First-principles data

- Zn4MoHf5 (P4/mmm, No. 123): r2SCAN stiffness matrix element C11 189 GPa, stiffness matrix element C12 108 GPa, stiffness matrix element C13 100 GPa, stiffness matrix element C33 172 GPa, stiffness matrix element C44 77.7 GPa, stiffness matrix element C66 82.7 GPa
- glassy Al0.57Ca0.43OxNy (N/(N+O) = 0.13): r²SCAN+rVV10 (remark: a learned potential made the glass) density ρ 2.960 g/cm^3, modulus of elasticity 106.187 GPa, average cation CN 4.816, average bond length 2.103 Å, formation energy -2.994 eV atom⁻¹
- Pb4Fe3O8Cl (P4/mmm): r²SCAN+U volume 14.8 A^3/atom; vs experimental value: Pb4Fe3O8Cl (P4mm): volume 14.70 Å³/atom (diffraction)
- ordered IrSn0.5Ge0.5 (P-6m2, No. 187), superlattice with a 1 + 1 repeat: revTPSS electronic density of states near the Fermi level (within about 0.4 eV) 0.355 states/eV per atom